First-principles data

r2SCAN+U+rVV10 gives SrCoI4 (No. 141) a volume of 42 Å³/atom. r2SCAN gives TiWAl6 (No. 123) a volume of 15 Å³/atom. r2SCAN gives Gd3NiGa5 (P-62m) a volume of 20 Å³/atom. r2SCAN+rVV10 predicts that AlI4 (No. 2) has a volume of 43 Å³/atom. r2SCAN+D3(BJ) predicts that ordered TaMoS3.5Se0.5 (No. 8) has a volume of 19 Å³/atom. HSE06 predicts that Ba3OS2 (P-3m1) (P3m1 order with 17% unlike pairs) has a volume of 28 Å³/atom. r2SCAN gives YCu4Ga (No. 216) a volume of 15 Å³/atom. r2SCAN gives SrYAu (No. 129) a volume of 32 Å³/atom. r2SCAN gives Y3RhO (No. 62) a volume of 20 Å³/atom. r2SCAN predicts that CsFeVSe3 (No. 11) has a volume of 26 Å³/atom. PET-MAD-S 1.6 (machine-learned potential) predicts that ordered FrCs1.5Rb0.5H3 (No. 8) has a volume of 32 Å³/atom. r2SCAN gives La3Rh2B2P3 (No. 139) a volume of 20 Å³/atom. r2SCAN+rVV10 predicts that CdIn2Zr2S8 (No. 44) has a volume of 24 Å³/atom. PBEsol predicts that Co2Cu2In2BiSb (No. 1) (P1 ordering, 50% unlike pairs) has a volume of 17 Å³/atom. r2SCAN+rVV10 gives C24H18CuN8O2 (No. 2) a volume of 9 Å³/atom. r2SCAN gives Ba3Al2 (No. 65) a volume of 44 Å³/atom. r2SCAN gives BaSr2O3 (P-3m1) a volume of 18 Å³/atom. r2SCAN+U gives Fe3V5O16 (No. 3) a volume of 10 Å³/atom. r2SCAN predicts that Ir4NiAu (No. 123) has a volume of 14 Å³/atom. r2SCAN+rVV10 gives Bi2CuZrS5 (Cmc21) a volume of 22 Å³/atom. HSE06 gives In2Ge2S7 (No. 227) a volume of 20 Å³/atom. r2SCAN predicts that Ba4In2Te2Se5 (P4/mbm) has a volume of 33 Å³/atom. MACE-MPA-0 (machine-learned potential) gives MnFe6Al5 (No. 65) a volume of 12 Å³/atom. Measurements on Bi2Te2S (R-3m) find a volume of 32.48 Å³/atom (diffraction). SCAN+rVV10 gives Bi2Te2S (No. 12) a volume of 32 Å³/atom.